DFT results

crystal & symmetry & case & functional & remark & result & experiment \\
\hline
Fe2BiSbO8 & Immm & +2.4% uniaxial strain along [100] & SevenNet-0 (machine-learned potential) & without LO-TO splitting & maximum zone-center phonon frequency (no LO-TO splitting) 650 cm-1 & - \\
Pd$_{6}$Si$_{5}$ & P2$_{1}$/m & neutral $\mathrm{V_{Pd}}$ defect, in the palladium-rich limit, 2e position at fractional coordinates 0.02, 0.25, 0.07 & DFT (r2SCAN) & - & energy of formation 1.65 eV & - \\
Ca3V2O8 & C2/m & - & DFT (PBEsol) & - & hole eff. mass (directional harmonic avg.) 2.220 mₑ & - \\
Ba$_{3}$SrTa$_{2}$O$_{9}$ & P-3m1 & CB electrons & HSE06+SOC & - & peak τ-scaled power factor σS²/τ at room temperature under the constraint abs(S) ≥ 100 μV K⁻¹ 20 ×10¹⁰ W/(m K² s) & - \\
gamma-SrRh$_{2}$As$_{2}$ & - & - & DFT (r2SCAN) & - & electric field gradient (EFG) V$_{zz}$ at strontium nuclei -2.17 ×10²¹ V/m²; η of the EFG at Sr 0.00; Sr quadrupolar coupling magnitude 16.0 MHz; maximum strontium nuclear quadrupole resonance (NQR) frequency 2.67 MHz; electric field gradient (EFG) V$_{zz}$ at rhodium nuclei 0.67 ×10²¹ V/m²; η of the EFG at Rh 0.00 & - \\
LiBa2ReN4 & P21/m & holes & HSE06+SOC & - & Seebeck coefficient (1e+18 cm⁻³ doping, 600 K) 771 uV/K; Seebeck coefficient (1e+19 cm⁻³ doping, 600 K) 573 uV/K; Seebeck coefficient (1e+20 cm⁻³ doping, 600 K) 374 uV/K; Seebeck coefficient (1e+21 cm⁻³ doping, 600 K) 175 uV/K & - \\
Sc$_{2}$ZrZn$_{3}$ & P4/mmm & - & DFT (r2SCAN) & - & average net Bader charge per Sc atom 1.44 e; average net Bader charge per Zr atom 1.09 e; average net Bader charge per Zn atom -1.32 e & - \\
RbBeInBr$_{4}$ & P2$_{1}$/m & - & r²SCAN+rVV10 & - & shortest Be–Br bond length 2.18 Å; shortest In–Br bond length 3.22 Å; shortest Rb–Br bond length 3.34 Å & - \\
GaAl2BP4 & Pmm2 & - & SOGGA11-X & - & theoretical smallest direct gap 3.554 eV & - \\
Mg$_{3}$Rh$_{2}$Pt & P4/mmm & - & DFT (r2SCAN) & - & D(E$_{F}$) with spin-orbit interaction 0.37 per eV per atom; cohesion energy calculated with SO coupling 4.08 eV per atom & - \\
Rh$_{7}$Pt$_{2}$ & P-31m & - & DFT (r2SCAN) & - & photon-energy span of the hyperbolic band 0.00 eV; C*$_{ab}$ 3; lightness L* 92; colour coordinate a* 0.00; b* component in CIE L*a*b* color space 3; plasma energy (minimum over polarisation directions) 7.87 eV & - \\
Pnma Ca2Sn(100) on Cmcm CaSO4(010) & - & - & r²SCAN+rVV10 with HSE06 band edges & - & band offset VBM(film) − VBM(substrate) 5.98 eV; band offset CBM(film) − CBM(substrate) -1.86 eV & - \\
Al$_{3}$BC$_{3}$ & P6$_{3}$cm & $\mathrm{Si_{B}}$ defect, 4b site (1/3, 2/3, 0.26), under the growth conditions most favorable for the defect & r²SCAN with HSE06 band edges & further charges may be stable & formation energy at the VBM for charge state +1 1.63 eV; formation energy at the VBM for charge state 0 2.80 eV; formation energy at the VBM for charge state -1 3.93 eV; formation energy at the VBM for charge state -2 6.15 eV; formation energy at the VBM for charge state -3 8.41 eV & - \\
I-42d ZnGeAs2(110) on F-43m CdTe(110) & - & - & r²SCAN+rVV10 with HSE06 band edges & - & band offset VBM(film) − VBM(substrate) 0.497 eV; band offset CBM(film) − CBM(substrate) 0.227 eV & - \\
FeCrF$_{6}$ & R-3 & calculated at 300 K & r²SCAN+U & - & phonon thermal conductivity in the a direction inside one 100 nm grain 6.7 W/(m·K); lattice thermal conductivity along the b axis within a single 100 nm grain 6.7 W/(m·K); intragranular κ$_{lat}$ along the c axis (grain size 100 nm) 9.4 W/(m·K) & - \\
Ba$_{5}$Cr$_{5}$O$_{14}$ & P-3m1 & - & r²SCAN+U & - & D$_{calc}$ 5.71 g/cm³; energy above the lowest-energy combination of other phases -1 meV per atom & - \\
Y$_{2}$N & R-3m & - & DFT (r2SCAN) & - & lowest optical phonon frequency at Γ (imaginary shown as negative) 135.2 cm-1 & - \\
alpha-anhydrous magnesium sulfate & - & pressure: 2.5 GPa & PET-OMAD-S (machine-learned potential) & - & average volume per atom 10.7 Å³/atom & MgSO4 (Cmcm) at ambient pressure: volume = 10.96 Å³/atom (4 K, diffraction) \\
CaIn2O4 & Fd-3m & interstitial O, in the growth that favours it most & r²SCAN with HSE06 band edges & - & defect formation energy at mid-gap 2.11 eV & - \\
SrCuGe & P4/nmm & neutral $\mathrm{Sr_{Cu}}$ defect, supercell of 24 atoms & DFT (PBEsol) & - & N(E) within ~0.4 eV of E$_{F}$ 0.561 states/eV per atom & - \\
Ti2Pd3 & Cmcm & - & DFT (r2SCAN) & - & energy below which phonons contribute half of the electrical resistivity at 77 K 9.3 meV & - \\
α-germanium(II) telluride & - & - & r²SCAN+D4 & - & energy per unit area required to peel a layer from the bulk 21.7 meV Å⁻² & - \\
LaNiRhSnSb & P4/nmm & - & DFT (r2SCAN) & - & real part of the relative permittivity at 633 nm -2.0; imaginary part of the relative permittivity at 633 nm 18 & - \\
β-gallium sesquioxide & - & $\mathrm{C_{O}}$–$\mathrm{Mg_{Ga}}$ & PBE0 & C_O–Mg_Ga(+5) has rearranged away from the named sites; C_O–Mg_Ga(+5) may not be converged; the host may rearrange around C_O–Mg_Ga(+5); C_O(+5) may not be converged & association energy ($\mathrm{C_{O}}^{•••••}$ + $\mathrm{Mg_{Ga}}^{×}$ ⇌ ($\mathrm{C_{O}}$-$\mathrm{Mg_{Ga}}$)$^{•••••}$, energy cost of separating the pair) 3.94 eV & - \\
SrZrP$_{2}$O$_{8}$ & P-3 & - & hybrid DFT (HSE06) & - & average volume per atom 14.2 Å³/atom & - \\
LaPd2GeSi & I4mm & - & DFT (r2SCAN) & - & plasma frequency ω$_{p}$ 5.11 eV; RMS Fermi velocity 6.19 ×10⁵ m/s; bulk resistivity × electron mean free path 12.3 ×10⁻¹⁶ Ω m²; ħω_p,min 4.46 eV; largest intraband plasma frequency 6.20 eV; resistivity × MFP along the best axis 8.72 ×10⁻¹⁶ Ω m² & - \\
amorphous C53H40Si7 at 1.927 g/cm³ & - & - & r²SCAN+rVV10 & a learned potential made the glass & calculated pressure 6.1 GPa & - \\
Sr$_{2}$HfS$_{4}$ & Pbam & - & r²SCAN+rVV10 & - & theoretical direct band gap with SOC 1.79 eV & - \\
TaSn & I4/mmm & at the lattice parameters of VSn & DFT (r2SCAN) & - & N(E) within ~0.2 eV of E$_{F}$ 0.759 states/eV per atom; average band velocity magnitude at E$_{F}$ 4.050 10⁵ m/s; direction-averaged Drude plasma frequency 4.701 eV; free-carrier plasma energy in the ab plane 5.303 eV; intraband plasma frequency ω$_{p}$ (E ∥ c) 3.170 eV; directionally averaged resistivity–mean free path product 10.81 10⁻¹⁶ Ω m² & - \\
Ba3P6O6N8 & P-3 & at 600 K & DFT (r2SCAN) & - & 3rd-order/2nd-order force ratio in percent for thermal displacements with classical statistics 18; % of heat-carrying phonon scattering from 4ph processes 11; percentage of κ$_{lat}$ carried by phonon coherences 19 & - \\
Sr3Fe2MoO9 & P-3m1 & - & r²SCAN+U & - & electron effective mass 1.90 mₑ & - \\
Ta$_{2}$Ir$_{2}$GaSb & I-42d & - & DFT (r2SCAN) & - & Ga quadrupolar coupling magnitude 3.46 MHz; maximum gallium nuclear quadrupole resonance (NQR) frequency 1.73 MHz; electric field gradient (EFG) V$_{zz}$ at antimony nuclei 1.37 ×10²¹ V/m²; η of the EFG at Sb 0.00; Sb quadrupolar coupling magnitude 18.0 MHz; maximum antimony nuclear quadrupole resonance (NQR) frequency 5.41 MHz & - \\